| Formula | Symmetry | System | Method | Remark | Result | experiment |
|---|---|---|---|---|---|---|
| RbAgPuBr6 | P-31c | - | r2SCAN+U | - | mean Rb Bader volume 30.1 Å³; mean Ag Bader volume 20.3 Å³; mean Pu Bader volume 19.4 Å³; mean Br Bader volume 40.7 Å³ | - |
| sinoite (Si2ON2) | - | - | BEEF-vdW | - | heat of formation -1.59 eV/atom | formation enthalpy = -888 kJ/mol (powder, 298.15 K, Knudsen-cell mass spectrometry) |
| CuPO3F | P-1 | - | r2SCAN shifted to the HSE06 gap | - | long-wavelength limit of the optical refractive index n_∞ 1.60; electronic dielectric constant 2.56; index of refraction at 589 nm 1.62; long-wavelength birefringence 0.122; birefringence at a wavelength of 589 nm 0.142; V-number 31 | - |
| ordered In0.5Al0.5Sb | R3m | +1.6% uniaxial strain parallel to [11-20] | GGA-PBEsol | - | mean atomic volume 32.0 Å³/atom | - |
| YScO3/CaTi0.75Ge0.25O3 on SrTiO3(001) | - | - | a dielectric-dependent hybrid + spin-orbit coupling | this method failed a lab check: barrier for electrons | conduction-band offset (CaTi0.75Ge0.25O3 minus YScO3) -2.873 eV | - |
| C4H4N2 | P21/c | - | r2SCAN+rVV10 | - | rate of change of the band gap with pressure -119 meV/GPa; computed bandgap volume deformation potential α_V 1.38 eV; computed logarithmic volume derivative of the minimum direct bandgap 0.67 eV; B 11.5 GPa | - |
| MgHfPd4Zn2 | P4/mmm | - | r²SCAN | - | zz component of the Mg electric-field-gradient tensor in its principal axis system 0.21 ×10²¹ V/m²; EFG asymmetry (Mg) 0.00; Mg quadrupolar coupling magnitude 1.00 MHz; maximum magnesium nuclear quadrupole resonance (NQR) frequency 0.301 MHz; zz component of the Hf electric-field-gradient tensor in its principal axis system 6.72 ×10²¹ V/m²; EFG asymmetry (Hf) 0.00 | - |
| ZnSO4 | Cmcm | (1 1 1) surface plane, top layer half a plane of Zn, then O | r²SCAN | - | specific surface energy 0.53 J/m² | - |